Calculated properties

* MoLiSe2 (P-1): r2SCAN meta-GGA m*_DOS,e 0.85 m_0, smallest principal value of the conduction-band effective mass tensor 0.52 m_0, electron effective mass in the heaviest direction 1.73 m_0, energy of the next band above the CBM at the same k-point, relative to the CBM 0.69 eV, DOS effective mass md* for holes 4.80 m_0, mh* along the lightest direction 1.78 m_0
* hexagonal PbPt: DFT (PBE) density of states within about 0.2 eV of the Fermi energy 0.526 states/eV per atom, mean Fermi speed 7.402 10⁵ m/s
* WMo2Pt (P4/mmm): DFT (PBEsol) elastic constant C13 249.1 GPa, elastic constant C33 391.5 GPa, elastic constant C44 193.1 GPa, ħω_p (directional average) 7.697 eV, ωp (basal plane) 7.565 eV, Drude ħω_p (c-axis component) 7.956 eV
* HoHg (Pm-3m): a learned potential, quasi-harmonic to first order, on a structure that the potential relaxed and DFT didn't thermal expansion coefficient along the c axis at room temperature from a machine-learned potential 12.1 ppm/K
* cubic Pt3Zr: DFT (PBE) density 16.95 g/cc, energy relative to competing phases 12 meV atom⁻¹, atomisation energy per atom 6.74 eV per atom, electronic DOS g(EF) 0.12 per eV per atom
* ordered In0.8Ga0.2As (R3m): revPBE calculated band-gap energy 0.0 eV; vs experiment: In0.8Ga0.2As (alloy, zinc blende, F-43m): band gap = 0.55 eV (film, 77 K, photoluminescence)
* CdAg2Pd (I4/mmm): DFT (PBEsol) E_f -0.2 eV per atom
* AcSbO (P4/nmm): r2SCAN+rVV10 integrated solar absorptance A_sol of an optically flat surface 41 %, plasmonic figure of merit −ε′/ε″ at 633 nm 2.65, reflectivity at 633 nm 66 %, T_vis (daylight, 10 nm thick film) 81 %, reflectance contrast between polarisations at 633 nm 67 points, Ep,mid/Ep,max of the three principal plasma energies 1
* TaTl3O4 (I-43m): DFT-LDA directionally averaged hole effective mass (harmonic mean) 1.426 m_0
* PaRaO2N (P4/mbm): r2SCAN meta-GGA E_f -2.9 eV per atom
* Pt2LiS3 (P63mc): r2SCAN+rVV10 density 7.47 g/cc, energy relative to competing phases 68 meV atom⁻¹, atomisation energy per atom 4.53 eV per atom
* PdIrLu2 (Fm-3m): PBEsol with the coupling to phonons Sommerfeld constant γ 4.70 mJ/(mol K²)
* NbAlCO (P3m1): DFT (PBEsol) direction-averaged resistivity scaling figure of merit (ρ0λ) 31.11 10⁻¹⁶ Ω m², in-plane ρ0 × λ (⊥ c) 33.64 10⁻¹⁶ Ω m², ρ0λ along c 27.04 10⁻¹⁶ Ω m², isotropic Poisson ratio (VRH) 0.324, longitudinal sound speed in the polycrystalline material 6.926 km/s, S-wave velocity of the polycrystalline material 3.533 km/s
* AsCl5 (Pmmn): r2SCANh atomic volume 30 Å³/atom
* Rb2PtBr2Cl3 (I4/mmm): r2SCAN+rVV10 atomic volume 31 Å³/atom
* TaGe (P63/mmc): DFT (PBEsol) lowest optical phonon frequency at Γ (imaginary shown as negative) 33.90 cm^-1